Computed values

We ran GW (G0W0 from r2SCAN) on Ba3HfZr2O9 [P-3m1] (+2.25% shear strain between [0001] and [11-20]) and found that its calculated band-gap energy is 4.8 eV.
When LaAgZnAs2 [P3m1] is calculated with DD-RSH-CAM with spin-orbit coupling, the calculated band-gap energy is 0.5 eV.
We ran r2SCAN+rVV10 on PtRh2Te6 [#162] and found that its Pt 5d projected DOS at the Fermi level (states/eV per Pt atom) is 0.11, its Rh 4d projected DOS at the Fermi level (states/eV per Rh atom) is 0.25, its Te 5s projected DOS at the Fermi level (states/eV per Te atom) is 0.012 and its Te 5p projected DOS at the Fermi level (states/eV per Te atom) is 0.42.
When C14H20Cl2N2Na2O7S2 [#5] is calculated with r2SCAN+rVV10 and r2SCAN (remark: signs depend on the cell's orientation), the piezoelectric stress constant (e34) is -0.05 C/m2 and the piezoelectric stress constant (e36) is 0.01 C/m2.
We ran DFT (r2SCAN) on the CuInSe4Zn2(101) surface [#121] (top layer a half layer of Cu, then Se, from the bulk band edges) and found that its surface ionization potential is 5.3 eV.
When MgO2Zn [#166] is calculated with LDA+U, the V/N is 9 Å³ per atom.
When FeIr [#166] is calculated with r2SCAN + SOC, the magnetocrystalline anisotropy coefficient is 14.3 MJ/m³ and the E_MCA is 2.4 meV per magnetic atom.
We ran DFT (PBEsol) on AgKS2Zn [#13] (remark: doubtful: it relaxed to a cell whose proportions differ from the given one's by over 8%) and found that its lowest zone-centre optic mode frequency (negative when imaginary) is 27.92 1/cm, its average electronic part of the relative permittivity is 5.171 and its n_avg (long-wavelength limit, mean over directions) is 2.274.
We ran r2SCAN+rVV10 on C10H14Cl2CoN2O2 [#2] and found that its hole mass 2° off the c-axis is 18 mₑ.
We ran hybrid DFT (HSE06) on Be on Ga's site next to a vacancy of Ga in beta-Ga2O3 [C2/m] (remark: Be_Ga–v_Ga(0) can rearrange into a lower defect; Be_Ga–v_Ga can rearrange into a lower defect; v_Ga(+1) can rearrange into a lower defect; the host may rearrange around v_Ga(+1); v_Ga can rearrange into a lower defect) and found that its binding energy (isolated defects minus complex) for (Be_{Ga}–Va_{Ga})[0] formed from Be_{Ga}[1-] + Va_{Ga}[1+] is 0.22 eV.
When melt-quenched amorphous Si0.78Al0.22O0.515N0.916 is calculated with r2SCAN+rVV10 (remark: a learned potential made the glass), the mass density (ρ) is 2.891 g/cm^3, the elastic modulus is 188.837 GPa, the avg. CN of cations is 4.057, the average nearest-neighbor bond length is 1.744 Å and the formation energy is -1.717 eV per atom.
We ran DFT (PBEsol) on LaTeF [P4/nmm] and found that its V/N is 23 Å³ per atom.
When Sr6Sc2Al4O15 [C2] is calculated with DFT (r2SCAN), the shear modulus G is 68.6 GPa, the Young's modulus E is 172 GPa, the Poisson's coefficient ν is 0.25, the calculated density is 4.37 g/cm^3, the bulk modulus −V(∂P/∂V) is 116 GPa and the universal elastic anisotropy (A_U) is 0.15.
When the orthorhombic AgCu2PS4 (110)/4H SiC (10-10) heterojunction is calculated with r2SCAN+rVV10 with HSE06 band edges, the VBM of the film relative to the substrate is 0.323 eV and the CBM of the film relative to the substrate is -0.324 eV.
When F3O3V2 [#1] is calculated with r2SCAN+U, the V/N is 12 Å³ per atom.
We ran MS1 on Hf2Se8SnZr [#156] (remark: doubtful: it includes the strain energy of another functional's geometry) and found that its formation enthalpy is -1.1 eV per atom.
When a (110) thin film of MoNbW (approximately 8 Å in thickness, {10-10}-oriented in the parent hexagonal frame, tantalum in place of the outermost tungsten) is calculated with hybrid DFT (HSE06), the average DOS within approximately ±0.2 eV of the Fermi level is 0.731 states/eV per atom.
When HgINO3 [#62] is calculated with r2SCAN+rVV10, the Bader volume averaged over Hg sites is 21.1 Å^3, the Bader volume averaged over N sites is 5.9 Å^3, the Bader volume averaged over I sites is 43.0 Å^3 and the Bader volume averaged over O sites is 15.5 Å^3.
We ran r2SCAN+rVV10 on C3H12F3N [Pnma] and found that its closest H–F contact distance is 0.99 Å, its closest H–N contact distance is 1.04 Å and its closest C–H contact distance is 1.09 Å.
We ran r2SCAN+rVV10 with HSE06 band edges on hexagonal Ho (10-11)/cubic KBr (110) (remark: this method failed a lab check: a barrier's change between two metals on one substrate; 4f levels left out) and found that its φ_Bn is 0.838 eV and its φ_Bp is 4.68 eV.
We ran DFT (r2SCAN) on Al3Hf5 [#193] and found that its incompressibility is 117 GPa.
When blödite (Na2Mg(SO4)2·4H2O) is calculated with hybrid DFT (HSE06), the calculated band-gap energy is 7.3 eV.
We ran r2SCAN+rVV10 on AsAuSe [#8] and found that its average on-site force constant of Au is 157 N/m, its average on-site force constant of As is 137 N/m and its average on-site force constant of Se is 122 N/m.
We ran PET-OMat-S+D3(BJ) (machine-learned potential) on In2Ga2Te5Se [Cm] and found that its Voigt–Reuss–Hill shear modulus is 8.63 GPa, its E_VRH is 23.45 GPa, its largest normal-mode wavenumber at the simulation cell's Brillouin-zone center is 225.2 1/cm, its energy relative to the composition-weighted average of InGaSe3 and InGaTe3 in their Cmc21 forms is 14.19 meV per atom and its ν_H is 0.358.
When Heusler MnNi2Sb is calculated with DFT (r2SCAN), the logarithmic volume derivative of the magnetic moment is 0.50 and the bulk modulus −V(∂P/∂V) is 149 GPa.
We ran DFT (r2SCAN) on CaCdO2 [#123] and found that its calculated minimum direct energy gap is 1.85 eV. In the lab, Cd0.5Ca0.5O (alloy, Fm-3m) shows an optical gap of 2.83 eV.
When AlSc2Sn2 [#71] is calculated with DFT (r2SCAN), the C_abs/V of a small sphere in water (400–700 nm) is 14 μm²/μm³ and the C_abs/V of a small sphere in water (700–1350 nm) is 4.8 μm²/μm³.
We ran DFT (r2SCAN) on Co5MnSe8 [F-43m] and found that its ratio of bulk modulus to shear modulus is 2.02, its P-wave velocity V_P is 4.80 km/s, its S-wave velocity V_S is 2.62 km/s, its average acoustic velocity is 2.92 km/s, its T_D is 330 K and its κ_L,min is 0.80 W/m·K.
When n-type carriers in BiLaOSe2 [#129] is calculated with HSE06 + SOC, the (PF/τ)_max (300 K) is 14 ×10¹⁰ W/(m K² s), the (PF/τ)_max (600 K) is 26 ×10¹⁰ W/(m K² s) and the (PF/τ)_max (900 K) is 37 ×10¹⁰ W/(m K² s).
When FeInIr2 [#221] is calculated with r2SCAN-L (remark: doubtful: it includes the strain energy of another functional's geometry), the energy relative to the Fm-3m ordering is -29.69 meV per atom.
When Ba2HfS2Te2 [#139] is calculated with r2SCAN+rVV10, the phonon cut-off frequency ν_max is 431 1/cm, the highest Γ-point LO phonon wavenumber is 377 1/cm, the average phonon frequency ⟨ω⟩ is 128 1/cm, the Debye temperature θ_D from the average phonon frequency is 245 K, the maximum phonon gap is 96 1/cm and the vibrational zero-point energy is 23.7 meV per atom.
We ran r2SCAN+rVV10 on Mn2PtS6 [#12] and found that its single-layer ionisation potential is 6.29 eV, its monolayer electron affinity is 5.20 eV, its vertical distance between the top and bottom atoms of a layer is 2.61 Å, its interlayer distance in the bulk crystal is 5.69 Å and its min. interlayer contact length is 3.62 Å.